Simulation summary

We ran r²SCAN on Y₂TiNi₄Ge₃ in P-4m2 and found that its electrons per atom (filled shells, Y 4d) is 2.2, its band centre from the Fermi level (filled shells, Y 4d) is -2.52 eV, its electrons per atom (filled shells, Ti 3d) is 2.9, its band centre from the Fermi level (filled shells, Ti 3d) is -1.95 eV, its electrons per atom (filled shells, Ni 3d) is 8.8 and its band centre from the Fermi level (filled shells, Ni 3d) is -2.31 eV.
When 4H-SnS2 in P63mc is calculated with r²SCAN + spin-orbit coupling, the undoped Seebeck coefficient (a, 900 K) is -730 μV/K and the undoped Seebeck coefficient (c, 900 K) is -62 μV/K.
When LaAg₃Al₂ in P6/mmm is calculated with rev-vdW-DF2, the volume is 20.7 Å³ per atom. In experiments on LaAg3Al2 (P6/mmm), the volume is 20.21 Å³/atom (diffraction).
When hexagonal CrSb(0001) deposited on rhombohedral Al₂O₃(0001) is calculated with r²SCAN+rVV10, the shortest distance across is 2.13 Å and the interface dipole is 0.239 eV.
We ran evGW0@PBEsol on ZnGa₂SnN₄ in I-42m and found that its calculated band gap is 1.81 eV.
We ran HSE06 on the (Hᵢ + v(Ge)) complex in zinc blende Si₀.₅Ge₀.₅ (alloy in an ordered configuration) (remark: v_Ge–H_i(0) can rearrange into a lower defect; v_Ge–H_i(-1) can rearrange into a lower defect) and found that its transition level above valence band (0/-1) is 0.45 eV and its transition level below conduction band (0/-1) is 0.65 eV.
We ran HSE06 + spin-orbit coupling on holes in RhSnTe in P2₁/c and found that its highest power factor over relaxation time (with a coefficient of at least 100 microvolt per K, 300 K) is 12 ×10¹⁰ W/(m K² s).
We ran r²SCAN+rVV10 with HSE06 band edges on the Pd(110)–monolayer PtTe₂ interface (remark: this method failed a lab check: a barrier's change between two contacts, against spectra) and found that its electron barrier is 1.037 eV and its hole barrier is -0.386 eV.
When YMn₇O₁₂ in Im-3 is calculated with r²SCAN+U, the volume is 10.3 Å³ per atom.
When Se(As) in RhSbAs in P2₁/c is calculated with r²SCAN with HSE06 band edges (remark: further charges may be stable), the transition level above valence band (+1/0) is 0.58 eV and the transition level below conduction band (+1/0) is 0.01 eV.
We ran r²SCAN+rVV10 on NaTl-type LiGa(110) deposited on cubic BP(110) (remark: this method failed a lab check: work of separation) and found that its work of separation is 1.77 J/m².
We ran r²SCAN+rVV10 on SbI₅F₆ in P-1 and found that its mean Bader charge (Sb) is 3.39 e, its mean Bader charge (I) is 0.20 e and its mean Bader charge (F) is -0.73 e.